Simulation summary

GGA-PBEsol run on LaAu2, (110) film, about 8 Å thick, with Pt for the outermost Au finished: calculated band gap = 0.0 eV
r²SCAN run on monoclinic NbS2I2 in C2/m finished: calculated band gap = 1.6 eV
revPBE0 run on Ge3H12AlN in R3m finished: calculated band gap = 6.2 eV
rSCAN run on hexagonal Zr4SiCdC2 in P-6m2 finished: calculated band gap = 0.0 eV
HSE run on trigonal WCrCN (11-20) in P3m1, 5.6 Å thick film finished: calculated band gap = 0.0 eV
HSE run on monoclinic Si7P8 in C2/m finished: calculated band gap = 0.9 eV
GGA-PBEsol run on TlSe-type In0.5Ga0.5Te, +2% (110) biaxial strain, out-of-plane dimension fixed finished: calculated band gap = 0.0 eV
HLE16 run on orthorhombic HfBa2STe2Se in Immm finished: calculated band gap = 0.6 eV
r²SCAN run on monoclinic V2Cr3CsSe8 in C2/m finished: calculated band gap = 0.4 eV
HSE run on rhombohedral ordered In0.625Al0.375As0.5Sb0.5 in R3m finished: calculated band gap = 0.2 eV
r²SCAN run on cubic InAgC4N4 in P-43m finished: calculated band gap = 4.5 eV
r²SCANh run on A15 V3Ge in Pm-3n finished: calculated band gap = 0.0 eV; vs experiment: band gap 0 eV (A15, a metal, no gap)
HSE run on Ta2WO6 in P42/mnm (remark: doubtful) finished: calculated band gap = 0.3 eV
LDA run on cubic Cd3Zr in Pm-3m finished: calculated band gap = 0.0 eV
HSE run on monoclinic Ca6AsP2Br3 in C2/m finished: calculated band gap = 2.2 eV
HSE run on rhombohedral SnNaP in R3m finished: calculated band gap = 1.0 eV; vs experiment: SnNaP (P63mc): band gap 0.95 eV (powder, diffuse reflectance)